Simulation summary

r²SCAN gives Hg2VO3(PO4) in Cm a volume of 14 Å³/atom. HSE predicts that a substitutional boron impurity at the carbon site (site 2 of 2) in hafnium gallium carbide (Hf₅Ga₂C₃) in C2/m (1 in 9) has a density of states within about 0.4 eV of the Fermi level of 0.224 states/eV per atom. r²SCAN predicts that lanthanum nickel silicide (La₂Ni₉Si) in Cmmm has a formation energy of -0.4 eV/atom. r²SCAN gives BaSeO4 in Pnma an energy above hull of 0.0 meV/atom, a cohesive energy of 4.53 eV/atom and a density of 4.90 g/cm³. r2SCAN+rVV10 with HSE06 band edges predicts that Zr on La's site in La3CuGeSe7 in P63 (in the growth that favours it most) has a formation energy with Fermi level at valence band top (charge +1) of -0.02 eV, a formation energy with Fermi level at valence band top (charge 0) of 1.61 eV, a formation energy with Fermi level at valence band top (charge -2) of 5.69 eV and a formation energy with Fermi level at valence band top (charge -3) of 7.06 eV. PET-MAD-S 1.6 (machine-learned potential) gives the Sr-La-Au-In compound SrLaAuIn in F-43m a volume of 29 Å³/atom. r²SCAN predicts that the Ru-Ir-Zn-Sn compound RuIrZnSn in F-43m has a states at the Fermi level of 0.26 per eV per atom. GGA-PBEsol predicts that strontium tin zirconium oxide (SrSnZr₂O₆) in R3 (at 4 GPa) has a hole mass (harmonic mean over directions) of 2.598 m_e. r2SCAN+U+rVV10 shifted to the HSE06 gap gives zinc manganese bromide (ZnMnBr₄) in R-3m an onset of direct absorption at 1 per μm of 4.59 eV, a calculated onset above band gap of 0.34 eV, an onset of direct absorption at 10 per μm of 5.16 eV, a direct absorption at 589 nm of 0.00 per μm and an efficiency of an ideal solar cell 0.5 μm thick by direct absorption of 0.0 %. r²SCAN gives the Mo-Ru-Ir-Zn compound Mo₁₆Ru₁₉Ir₁₈Zn₂₇ in P-4m2 a formation energy of -0.1 eV/atom. r2SCAN shifted to the HSE06 gap predicts that strontium copper oxide (SrCuO₂) in Cmcm has a refractive index at 589 nm (along a) of 1.83, a refractive index at 589 nm (along b) of 2.03 and a refractive index at 589 nm (along c) of 2.89. DD-r2SCANH with spin-orbit coupling gives copper gallium aluminum selenide (Cu₂GaAlSe₄) in I-4 a calculated band gap of 1.8 eV. In experiments on CuAl0.5Ga0.5Se2 (alloy), the band gap is 2.21 eV (single crystal, 10 K, from A exciton series, wavelength-modulated reflectivity). r2SCAN+rVV10 predicts that Co(BrO₄)₂·6H₂O in P-3m1 has a bulk modulus of 23 GPa. DD-r2SCANH predicts that SnO (tin(II) oxide) in Pmn2₁ (+1% biaxial strain in the (001) plane) has a calculated smallest direct gap of 3.350 eV. When unstrained SnO (P4/nmm) is measured, the smallest direct gap is 2.5 eV. r²SCAN predicts that lanthanum palladium boride (La₂Pd₆B) in P-3m1 has a mean interband ε2 from 800 to 2500 nm of 19. r²SCAN predicts that the Ba-Ni-Cu compound Ba₂Ni₂Cu in Immm has a states at the Fermi level of 0.42 per eV per atom. r2SCAN+rVV10 predicts that CNS₂F₅ in P-1 has a mean electron effective mass of 7.00 m_e. r2SCAN with HSE06 band edges predicts that nitrogen on the aluminum site in gallium aluminum nitride (GaAlN₂) in Pmc2₁ (in the growth that favours it most) has a formation energy with Fermi level at valence band top (charge +2) of 5.78 eV, a formation energy with Fermi level at valence band top (charge +1) of 6.82 eV, a formation energy with Fermi level at valence band top (charge 0) of 9.13 eV, a formation energy with Fermi level at valence band top (charge -1) of 11.61 eV and a formation energy with Fermi level at valence band top (charge -2) of 15.41 eV. r²SCAN predicts that indium tin molybdenum oxide (In₃₀SnMoO₃₂) in P4mm has a formation energy of -1.5 eV/atom. HSE06+D3(BJ) gives Se (elemental selenium) in C2/m (at 4 GPa) (remark: without LO-TO splitting) a highest zone-center phonon frequency of 228 cm-1. In experiments on Se (P3221) at ambient pressure, the highest zone-centre phonon is 237 cm⁻¹ (Raman-active A1 mode). r²SCAN predicts that indium gallium arsenide (InGa₇As₈) in F-43m has an electron density of states mass of 0.048 m_e, an effective density of conduction states at 300 K of 2.6e+17 per cm³, a distance to the next conduction band of 0.47 eV, a hole mass of 0.39 m_e, a hole density of states mass of 1.4 m_e and an effective density of valence states at 300 K of 4e+19 per cm³. HSE gives Au₂BeSiS₄ in I-4 a calculated band gap of 2.3 eV. revTPSS gives Hf₃GeC₂ in P6₃/mmc a net magnetic moment of 0.0 μB/atom. GGA-PBEsol predicts that HgPb₃STe₃ in Amm2 has a lowest optical phonon at the zone centre (negative if imaginary) of 25.85 cm⁻¹, a mean lattice thermal conductivity at 300 K of 0.760 W/(m K) and a mean lattice thermal conductivity at 300 K with a single isotope of each element of 0.763 W/(m K).